Q: What does harmonic phonons in HSE06 (as a correction to r²SCAN's) give for orthorhombic barium yttrium oxide (BaY2O4) (space group Pnma, orthorhombic)?
A: The S$_{vib}$ (298 K, HSE06) is 165.9 J/(mol K), the harmonic vibrational specific heat C$_v$ at T = 298 K calculated with HSE06 is 147.7 J/(mol K), the upper-to-lower edge frequency ratio of the lowest phonon band gap (HSE06, 1 if no gap) is 1.05, the HSE06 highest zone-center phonon frequency without the non-analytical correction is 579 cm^-1, the largest imaginary phonon frequency (HSE06, given as negative, 0 if none) is 0 cm^-1 and the minimum Γ-point optical mode frequency with the HSE06 hybrid functional (imaginary modes negative) is 54 cm^-1.

Task: estimate the harmonic phonons in HSE06 (as a correction to r²SCAN's) result for moganite (SiO2) (space group C2/c).
Answer: S$_{vib}$ (298 K, HSE06) 42.6 J/(mol K), harmonic vibrational specific heat C$_v$ at T = 298 K calculated with HSE06 44.1 J/(mol K), upper-to-lower edge frequency ratio of the lowest phonon band gap (HSE06, 1 if no gap) 1.3, HSE06 highest zone-center phonon frequency without the non-analytical correction 1212 cm^-1, largest imaginary phonon frequency (HSE06, given as negative, 0 if none) 0 cm^-1 and minimum Γ-point optical mode frequency with the HSE06 hybrid functional (imaginary modes negative) 50 cm^-1
Experimentally, SiO2 (phase not stated) has a standard entropy of 41.5 J/(mol K) (298 K). Experimentally, SiO2 (quartz, P3121) has a heat capacity of 45.3 J/(mol K) (single crystal, 293 K). Experimentally, SiO2 (rutile (stishovite), P42/mnm) has a highest zone-centre phonon of 967 cm⁻¹ (Raman scattering).

Task: estimate the harmonic phonons in HSE06 (with PBEsol+U's Born charges) result for corundum-type vanadium sesquioxide (V2O3).
Answer: S$_{vib}$ (298 K, HSE06) 75.5 J/(mol K), harmonic vibrational specific heat C$_v$ at T = 298 K calculated with HSE06 92.0 J/(mol K), upper-to-lower edge frequency ratio of the lowest phonon band gap (HSE06, 1 if no gap) 1, HSE06 highest zone-center phonon frequency without the non-analytical correction 692 cm^-1, largest imaginary phonon frequency (HSE06, given as negative, 0 if none) 0 cm^-1 and minimum Γ-point optical mode frequency with the HSE06 hybrid functional (imaginary modes negative) 214 cm^-1
Measurements on it find a standard entropy of 98.12 J/(mol K) (298 K) and a heat capacity of 103.3 J/(mol K) (298 K).

Task: estimate the harmonic phonons in HSE06 (as a correction to r²SCAN's) result for Sr3Ga3TaSi2O14 (space group P321).
Answer: S$_{vib}$ (298 K, HSE06) 458 J/(mol K), harmonic vibrational specific heat C$_v$ at T = 298 K calculated with HSE06 416 J/(mol K), upper-to-lower edge frequency ratio of the lowest phonon band gap (HSE06, 1 if no gap) 1.02, HSE06 highest zone-center phonon frequency without the non-analytical correction 1007 cm^-1, largest imaginary phonon frequency (HSE06, given as negative, 0 if none) 0 cm^-1 and minimum Γ-point optical mode frequency with the HSE06 hybrid functional (imaginary modes negative) 61 cm^-1

Task: estimate the HSE06, harmonic result for monoclinic Cu$_2$GeSTe$_3$Zn (space group Cm, monoclinic).
Answer: S$_{vib}$ (298 K, HSE06) 307.2 J/(mol K), upper-to-lower edge frequency ratio of the lowest phonon band gap (HSE06, 1 if no gap) 1.17, HSE06 highest zone-center phonon frequency without the non-analytical correction 326 cm^-1, largest imaginary phonon frequency (HSE06, given as negative, 0 if none) 0 cm^-1, minimum Γ-point optical mode frequency with the HSE06 hybrid functional (imaginary modes negative) 58 cm^-1 and mean phonon wavenumber at the HSE06 level 146 cm^-1

Task: estimate the harmonic phonons in HSE06 (as a correction to r²SCAN's) result for monoclinic As$_3$NSn$_2$Zn$_2$ (space group C2, monoclinic).
Answer: S$_{vib}$ (298 K, HSE06) 258.4 J/(mol K), harmonic vibrational specific heat C$_v$ at T = 298 K calculated with HSE06 180.8 J/(mol K), upper-to-lower edge frequency ratio of the lowest phonon band gap (HSE06, 1 if no gap) 1.76, HSE06 highest zone-center phonon frequency without the non-analytical correction 533 cm^-1, largest imaginary phonon frequency (HSE06, given as negative, 0 if none) 0 cm^-1 and minimum Γ-point optical mode frequency with the HSE06 hybrid functional (imaginary modes negative) 74 cm^-1

Q: What does harmonic phonons in HSE06 (as a correction to r²SCAN's) give for antifluorite K2O (space group Fm-3m)?
A: The S$_{vib}$ (298 K, HSE06) is 103.5 J/(mol K), the harmonic vibrational specific heat C$_v$ at T = 298 K calculated with HSE06 is 70.5 J/(mol K), the upper-to-lower edge frequency ratio of the lowest phonon band gap (HSE06, 1 if no gap) is 1, the HSE06 highest zone-center phonon frequency without the non-analytical correction is 205 cm^-1, the largest imaginary phonon frequency (HSE06, given as negative, 0 if none) is 0 cm^-1 and the minimum Γ-point optical mode frequency with the HSE06 hybrid functional (imaginary modes negative) is 156 cm^-1.
As measured, it has a standard entropy of 94.1 J/(mol K) (cubic, 298.15 K) and a heat capacity of 77.4 J/(mol K) (298.15 K).